r²SCAN+D4 predicts that Zn3MoN4 (Pmn21) has a volume of 12.0 Å³ per atom. Experiment gives Zn3MoN4 (Pmn21) a volume of 12.33 Å³/atom (295 K, diffraction).

vdW-DF-cx gives B2 cobalt aluminide (Pm-3m) a volume of 11.3 Å³ per atom.

PBE gives aluminum antimonide (AlSb) (F-43m) a volume of 30.4 Å³ per atom. In experiments on it, the volume is 28.86 Å³/atom (diffraction).

r2SCAN gives SnCN2 (R-3m) a volume of 16.2 Å³ per atom.

r2SCAN predicts that LiAuSn (Pnma) has a volume of 19.2 Å³ per atom. Measurements on LiAuSn (P63/mmc) find a volume of 19.01 Å³/atom (diffraction).

r2SCAN gives LuAg (Pm-3m) a volume of 22.1 Å³ per atom.

r2SCAN predicts that LuZnAlGe2 (P-3m1) has a volume of 19.8 Å³ per atom.

Stillinger-Weber (force field) predicts that HgZnSeTe (P3m1) (biaxial ε_∥ = +1.5%, (11-20) plane) has a volume of 28.6 Å³ per atom.

r2SCAN predicts that Mg2Pb (Pnma) has a volume of 24.7 Å³ per atom. When Mg2Pb (Fm-3m) is measured, the volume is 26.38 Å³/atom (293 K, diffraction).

r²SCAN+rVV10 predicts that Tl2SbAsO6 (P-31c) has a volume of 16.4 Å³ per atom.

r²SCAN+rVV10 gives Li2ZrTeO6 (R3) a volume of 10.6 Å³ per atom. In the lab, Li2ZrTeO6 (R3) shows a volume of 10.70 Å³/atom (diffraction).

r2SCAN predicts that TiV2Si3 (P63/mmc) has a volume of 14.1 Å³ per atom.

r2SCAN predicts that D022 vanadium trialuminide has a volume of 14.4 Å³ per atom.

r2SCAN predicts that Ca2MgNi7B2 (R-3m) has a volume of 12.7 Å³ per atom.

r2SCAN gives CsCl-type ruthenium monosilicide a volume of 12.4 Å³ per atom.

PBEsol gives NbRuPtAl (P4mm) a volume of 14.7 Å³ per atom.

r²SCAN+rVV10 gives LaBi2O4Cl (P4/mmm) (non-spin-polarized) a volume of 17.6 Å³ per atom.

PW91 gives GaBP2 (P-4m2) a volume of 16.1 Å³ per atom.

PBE predicts that LaIrPtAl2 (I4mm) has a volume of 19.6 Å³ per atom.

LDA gives GaBNAs (P-6m2) (biaxial ε_∥ = +0.5%, (0001) plane) a volume of 15.5 Å³ per atom.

r2SCAN predicts that PbHgO3 (R3c) has a volume of 14.1 Å³ per atom.

PBE gives LaCd2 (P6/mmm) a volume of 27.2 Å³ per atom.

r²SCAN+U gives Ag3Ni2F7 (C2/m) a volume of 13.8 Å³ per atom.

r2SCAN gives Mg2Zr (P-3m1) a volume of 22.4 Å³ per atom.

r²SCAN+U+rVV10 gives NaMnF4 (C2/c) a volume of 12.0 Å³ per atom. As measured, NaMnF4 (P21/c) has a volume of 12.81 Å³/atom (diffraction).

r2SCAN predicts that Rh3Zn (Pm-3m) has a volume of 13.6 Å³ per atom.

r²SCAN+rVV10 gives Ba2SrTeO6 (R-3) a volume of 15.7 Å³ per atom.

r2SCAN predicts that Ag4TeSeS6 (Cm) has a volume of 23.0 Å³ per atom.

PBEsol gives ceria (CeO2) (P4_2/mnm) a volume of 15.5 Å³ per atom. When CeO2 (Fm-3m) is measured, the volume is 13.20 Å³/atom (diffraction).

r²SCAN+D4 gives Hf2NbHS6 (P6_3/mmc) a volume of 19.6 Å³ per atom.

RPBE gives B2 SrCd a volume of 33.1 Å³ per atom. In the lab, it shows a volume of 32.07 Å³/atom (diffraction).

r²SCAN+rVV10 gives WMo2S5 (Cm) a volume of 19.3 Å³ per atom.